First-principles data

formula	symmetry	system	functional	remark	result	measured
Sc3RhPdGa3Ge	P-6	-	r²SCAN	-	Im ε_inter at ħω = 0.5 eV 29; Im ε_inter at ħω = 0.75 eV 32; Im ε_inter at ħω = 1 eV 31; Im ε_inter at ħω = 1.25 eV 21; Im ε_inter at ħω = 1.5 eV 29; Im ε_inter at ħω = 2 eV 23	-
Se2F	P1	-	r2SCAN+rVV10 and r2SCAN	signs depend on the cell's orientation	piezoelectric stress coefficient e11 0.17 C m⁻²; piezoelectric stress coefficient e12 0.10 C m⁻²; piezoelectric stress coefficient e13 0.38 C m⁻²; piezoelectric stress coefficient e14 0.10 C m⁻²; piezoelectric stress coefficient e15 -0.12 C m⁻²; piezoelectric stress coefficient e16 0.04 C m⁻²	-
CsH3PO3F	P21/c	-	r2SCAN+rVV10 and r2SCAN	-	mean longitudinal optical phonon energy 47 meV	-
YAu3Ga	Pnma	-	r²SCAN	-	Ga 4p electron count per atom (filled states) 2.6; centroid of the occupied Ga 4p PDOS (E_F = 0) -3.60 eV	-
Hg2SnSe4	I-4	-	HSE06 + spin-orbit coupling	-	Seebeck coefficient S_a of the undoped material at 600 K -564 uV/K; Seebeck coefficient S_a of the undoped material at 900 K -378 uV/K; thermopower S (undoped, c direction, 600 K) -565 uV/K; thermopower S (undoped, c direction, 900 K) -370 uV/K	-
ordered CuAl0.25Ga0.75Te2	C2	-	r²SCAN	-	average bond length from Ga to its 4 closest atoms 2.649 Å; average bond length from Al to its 4 closest atoms 2.639 Å	-
YScGe2	Pm	-	HSE	-	density of states within about 0.4 eV of the Fermi energy 0.406 states/eV per atom; highest zone-center phonon frequency of the computed cell 240.1 1/cm; ScGe–YGe mixing energy (Cmcm endmembers as reference) 30.29 meV/atom	-
C28H34	P-1	-	r2SCAN+rVV10	-	effective electron mass at 8° to the a direction 2.9 mₑ; electron effective mass m* along a direction tilted 10° from the reciprocal axis b* 14 mₑ	-
BaInNpBr6	P-31c	-	r2SCAN+U	-	Ba 5p electron count per atom (filled states) 6.0; occupied Ba 5p band center relative to the valence band maximum -12.51 eV; In 5s electron count per atom (filled states) 2.0; occupied In 5s band center relative to the valence band maximum -2.51 eV; In 5p electron count per atom (filled states) 0.7; Np 6d electron count per atom (filled states) 1.7	-
S-MgCuAl2	-	-	r²SCAN	metallic, and in good metals electrons carry most of the heat	electronic thermal conductivity κ_e at 300 K estimated using the Wiedemann-Franz law 120 W/m·K; K/G 1.65; speed of longitudinal sound waves 6.59 km s⁻¹; transverse speed of sound 3.82 km s⁻¹; v_m 4.24 km s⁻¹; T_Debye 499 K; κ_L,min 1.2 W/m·K	-
ZrTiSe	P4/nmm	-	r²SCAN	-	average atomic basin volume of zirconium from Bader analysis 18.5 Å^3; average atomic basin volume of titanium from Bader analysis 16.0 Å^3; average atomic basin volume of selenium from Bader analysis 25.3 Å^3	-
Y3Ir2In3	P-62m	-	r²SCAN	-	modulus of elasticity in shear 39.0 GPa; modulus of elasticity in tension 102 GPa; Poisson's ratio 0.31; density 9.03 g/cm^3; inverse volume compressibility 91.0 GPa; universal anisotropy index (5G_V/G_R + K_V/K_R − 6) 0.46	-
Fm-3m Pd(110) on C2/c NdB3O6(10-1)	-	-	r2SCAN+rVV10	-	shortest nearest-neighbour distance across the interface 2.21 Å; interfacial dipole shift 0.71 eV	-
Ca4PdCuZn2	P-6m2	-	rVV10	-	lowest q = 0 optical phonon frequency ν_opt (minus sign if imaginary) 30.95 1/cm	-
Fr5CuSb2	R-3m	-	r2SCAN+rVV10	-	E_f -0.44 eV atom⁻¹	-
NbPtGe	Pnma	-	HSEsol	-	calculated VBM–CBM gap 0.00 eV	band gap = 0 eV (metallic, no gap)
RbTlNiBr4	P21/m	-	r2SCAN+U+rVV10	-	maximum spin moment within an atomic sphere 1.64 μB	-
RbCu2ZrCl8	P-1	-	r2SCAN+U+rVV10	-	electric field gradient V_zz at Rb -3.94 ×10²¹ V/m²; (V_xx − V_yy)/V_zz at the Rb site 0.30; Rb quadrupolar coupling constant C_Q (absolute value) 12.7 MHz; Rb NQR frequency ν_NQR (highest line) 6.46 MHz; electric field gradient V_zz at Cu -6.79 ×10²¹ V/m²; (V_xx − V_yy)/V_zz at the Cu site 0.38	-
VPt2S6	R-3	spin-polarized, FM	r2SCAN+rVV10	-	calculated VBM–CBM gap 0.00 eV	-
(001) LaCrS3 surface	Pnma	13.0 Å thin film	SevenNet-l3i5 (machine-learned potential)	-	surface energy σ 0.70 J m⁻²	-
MnHfSnO6	P42nm	-	r2SCAN+U	-	energy separation to the next valence band of the same spin 0.27 eV	-
cubic LiI(100) on cubic AlAs(100)	-	-	r2SCAN+rVV10 with HSE06 band edges	-	valence band lineup (LiI measured from AlAs) -0.962 eV; conduction band lineup (LiI measured from AlAs) 2.02 eV	-
Pd5TlSb	P4/mmm	-	r²SCAN	-	Im ε_inter at ħω = 0.5 eV 24; Im ε_inter at ħω = 0.75 eV 47; Im ε_inter at ħω = 1 eV 84; Im ε_inter at ħω = 1.25 eV 49; Im ε_inter at ħω = 1.5 eV 40; Im ε_inter at ħω = 2 eV 21	-
HfCrAl5	P4/mmm	-	r²SCAN	-	worst-axis resistivity scaling figure of merit ρ_0 × λ 14.3 ×10⁻¹⁶ Ω m²; degree of transport spin polarisation -14 %	-
Fr3Mn2Br7	I4/mmm	-	r2SCAN+U+rVV10	-	energy separation to the next valence band of the same spin 0.00 eV	-
Sr4Bi2O	I4/mmm	mobile holes (h⁺)	HSE06 + spin-orbit coupling	-	peak τ-scaled power factor σS²/τ at 300 K under the constraint abs(S) ≥ 100 μV K⁻¹ 4.7 ×10¹⁰ W/(m K² s)	-
Ca2ZrIr3	P63/mmc	-	r²SCAN	-	temperature coefficient of resistance (TCR) at 300 K 0.34 % per K; resistivity ρ at T = 77 K 22 μΩ·cm; resistivity of a 8 nm nanowire along the most favorable of the three axes at 300 K 75 μΩ·cm; current-weighted electron mean free path at 300 K 2.4 nm; Drude lifetime τ_D at T = 300 K 3.5 fs; electronic thermal conductivity κ_e at 300 K estimated using the Wiedemann-Franz law 7.4 W/m·K	-
PtPd2Cu	P4/mmm	-	HSE	-	lowest q = 0 optical phonon frequency ν_opt (minus sign if imaginary) 130.4 1/cm	-
Tl3Ca2USe6	C2/m	-	r2SCAN+rVV10	-	conduction-band effective mass 5.60 mₑ	-
Li2AgPaSe4	P2/m	-	HSE	-	calculated VBM–CBM gap 1.12 eV	-
Ba4La3F17	P1	Y atom occupying a Ba lattice site, Wyckoff position 1a (0.43, 0.84, 0.7)	HSE	-	E(1+/0) - E_VBM 7.33 eV; E_CBM - E(1+/0) 0.95 eV; E(0/1−) - E_VBM 7.36 eV; E_CBM - E(0/1−) 0.91 eV	-
Ac3O4I	P4/mmm	-	r²SCAN	-	average QTAIM charge of Ac 2.20 e; average QTAIM charge of O -1.45 e; average QTAIM charge of I -0.80 e	-